Calculated properties

NbIrS4 [Pmn21] by r²SCAN+rVV10 → volume 19 Å³ per atom
tin monoxide [Pca21] by BEEF-vdW → volume 22 Å³ per atom [lab value: SnO (P4/nmm): volume = 17.46 Å³/atom (diffraction)]